compound & method & volume of the conventional unit cell [Å³] \\
\hline
C11H7N2O2 (P-1, 44 atoms per cell, 133 K, diffraction) & experiment & 464.9 \\
C4H7 (P21/c, Z = 4, 150 K, diffraction) & experiment & 395.5 \\
PrCu2Sn2 (CaBe2Ge2 type, P4/nmm, Z = 2) & experiment & 205.9 \\
Co2MnGa (Heusler, Fm-3m, 16 atoms per cell) & experiment & 191.8 \\
Cs2TaCl6 (cubic K2PtCl6-type, Fm-3m, 36 atoms per cell, 300 K, powder XRD) & experiment & 1102 \\
Pu5Ir4 (Pnma, Z = 4, diffraction) & experiment & 788.6 \\
RbGdSe2 (R-3m, hexagonal axes, Z = 3, 153 K, X-ray diffraction) & experiment & 370.1 \\
Al2SiO5 (P-1, Z = 4, diffraction) & experiment & 287 \\
CuAlBr4 (P-42c, Z = 2, single crystal, single-crystal X-ray diffraction) & experiment & 348.4 \\
In2Ge2O7 (C2/m, 22 atoms per cell, 300 K, diffraction) & experiment & 280 \\
LaCo2Ge2 (I4/mmm, 10 atoms per cell, powder X-ray diffraction) & experiment & 173.3 \\
Cr2S3 (β (hR10), R-3, hexagonal axes, 30 atoms per cell) & experiment & 509.7 \\
Mn3Al2Si3O12 (Ia-3d, Z = 8, 261 K, diffraction) & experiment & 1567 \\
Tb2CuTe2S2O14 (P-1, Z = 1, 298 K, diffraction) & experiment & 284.3 \\
NpAl3 (Pm-3m, 4 atoms per cell) & experiment & 77.42 \\
ZrFe2 (C15, Fd-3m, Z = 8) & experiment & 352.5 \\